Calculated properties

Experiment gives EuTe (Fm-3m) a Debye temperature of 189 K (single crystal, from elastic constants, from ultrasonic elastic constants at 77.6 K).
Task: estimate the HSEsol result for rock-salt europium telluride.
Answer: characteristic Debye temperature Θ 194 K